At the PBEsol level, Bi substituting for Hf (site 3 of 5) in Hf5ZrV2N8 (P4mm) (10% Bi) (remark: doubtful) shows an a-axis lattice constant of 3.169 Å, a c lattice constant of 17.81 Å, an average bond length at the dopant site (6 nearest neighbors) of 2.295 Å and a relative change in mean atomic volume of 2.982 %.
According to SCAN, Ca$_{5}$B$_{3}$O$_{9}$F (Cm, No. 8) has an a-axis lattice constant of 8.098 Å, a cell length b of 15.997 Å, a c lattice constant of 3.523 Å and a unit-cell angle β of 100.70 °. Experimentally, Ca5B3O9F (Cm) has a = 8.129, b = 16.051, c = 3.539 Å (diffraction structure determination, on the paper's own axes).
At the r2SCAN level, Sn$_{2}$Cu$_{2}$Ni$_{3}$Co (Fmmm, No. 69) (at a pressure of 6 GPa) shows an a-axis lattice constant of 7.009 Å, a cell length b of 7.518 Å, a c lattice constant of 7.566 Å, a calculated density of 9.989 g/cc, a mean distance to the closest neighbouring atom of 2.570 Å and a shortest Ni nearest-neighbour distance of 2.570 Å.
According to LDA, Ga$_{3}$Nd$_{3}$Ge$_{2}$O$_{10}$S$_{3}$ (P$\bar{6}$2c, No. 190) has an a-axis lattice constant of 9.905 Å and a c lattice constant of 7.252 Å. As measured, Ga3Nd3Ge2O10S3 (P-62c) has a = 10.016, c = 7.337 Å (hexagonal, single crystal).
At the r2SCAN level, Ta2NbV3Mn6 (Cmmm) (+3% biaxial strain in the (010) plane) shows an a-axis lattice constant of 4.303 Å, a cell length b of 12.22 Å, a c lattice constant of 6.092 Å, a calculated density of 9.718 g/cc, a mean distance to the closest neighbouring atom of 2.516 Å and a shortest V nearest-neighbour distance of 2.489 Å.
According to r2SCAN, an antimony dopant on a germanium site ($\mathrm{Sb_{Ge}}$) in GeSi$_{3}$ (Pmm2, No. 25) (1/8 substitution) has an a-axis lattice constant of 3.875 Å, a cell length b of 6.407 Å, a c lattice constant of 6.766 Å, an average bond length at the dopant site (4 nearest neighbors) of 2.594 Å and a relative change in mean atomic volume of 1.500 %.
According to r2SCAN, Mg substituting for Co in Co2HfSi2 (I4/mmm) (1 in 10) has an a-axis lattice constant of 3.728 Å, a c lattice constant of 9.665 Å, an average bond length at the dopant site (4 nearest neighbors) of 2.388 Å and a relative change in mean atomic volume of 2.780 %.
At the r2SCAN level, D0a Ni$_{3}$Ta (under uniaxial strain of +1% in the [100] direction) shows an a-axis lattice constant of 4.253 Å, a cell length b of 5.054 Å, a c lattice constant of 4.493 Å, a calculated density of 12.28 g/cc, a mean distance to the closest neighbouring atom of 2.500 Å and a shortest Ni nearest-neighbour distance of 2.490 Å. Measurements on Ni3Ta (Pmmn) find a = 4.24, b = 5.1, c = 4.52 Å (diffraction, on the paper's own axes).